Calculated properties

When a Te-on-Sb antisite in tetradymite-type Sb2Te2Se (at the allowed chemical potentials that minimize its formation energy) is calculated with r²SCAN+rVV10 with HSE06 band edges (remark: further charges may be stable), the formation energy E_f of the defect with charge +1 for a Fermi level at the top of the valence band is 0.48 eV, the formation energy E_f of the defect with charge 0 for a Fermi level at the top of the valence band is 0.79 eV and the formation energy E_f of the defect with charge -1 for a Fermi level at the top of the valence band is 1.06 eV. We ran MACE-MPA-0 (machine-learned potential) on Li2HgSnSeTe3 [Cm] and found that its volume per atom is 32.0 Å³/atom. We ran SevenNet-0 (machine-learned potential) on Lu2AsO2 [I4/mmm] (remark: without LO-TO splitting) and found that its highest Γ-point phonon frequency is 545 1/cm. We ran r²SCAN on LaMgSn [P63/mmc] and found that its mean interband ε″ (800–2500 nm) is 27. We ran vdW-DF-cx on In substituting for Mo (site 2 of 2) in ZrMo2ReS8 [Pmm2] (1 in 4) (remark: doubtful: it includes the strain energy of another functional's geometry) and found that its ΔE_sub is 3.36 eV. We ran HSE on Cu4Ga3AlTe8 [P-4m2] and found that its calculated Eg^SOC is 0.47 eV. When CuAl0.25Ga0.75Te2 (alloy, I-42d) is measured, the band gap is 1.34 eV (nanostructure). We ran r²SCAN+U shifted to the HSE06 gap on In2UBr6 [P21/c] and found that its calculated offset of the absorption onset above the band gap is 0.06 eV, its optical absorption edge at 10 μm⁻¹ (direct transitions only) is 4.67 eV and its α_direct at λ = 589 nm is 0.00 per μm. When YRh3 [P63/mmc] is calculated with r²SCAN, the C11 is 285 GPa, the C12 is 150 GPa, the C13 is 112 GPa, the C33 is 312 GPa and the C44 is 58.2 GPa. When Au2CuAl [P4/mmm] is calculated with r²SCAN, the Au 5d orbital occupancy per atom is 9.7, the occupied Au 5d band centre relative to EF is -5.44 eV, the Cu 3d orbital occupancy per atom is 9.8, the occupied Cu 3d band centre relative to EF is -2.74 eV, the Al 3p orbital occupancy per atom is 2.6 and the occupied Al 3p band centre relative to EF is -4.60 eV. We ran r²SCAN+rVV10 on InPo [Pm-3m] and found that its enthalpy of formation is -0.03 eV/atom. We ran r²SCAN on Y4IrAg3 [R-3m] and found that its reflectivity (450 nm) is 35 %, its reflectivity (550 nm) is 40 %, its reflectivity (633 nm) is 49 % and its reflectivity (650 nm) is 51 %. We ran r²SCAN+rVV10 on BaAuSbTe3 [P21/m] and found that its Sb quadrupolar coupling constant CQ (absolute value) is 85.7 MHz and its maximum antimony nuclear quadrupole resonance (NQR) frequency is 25.7 MHz.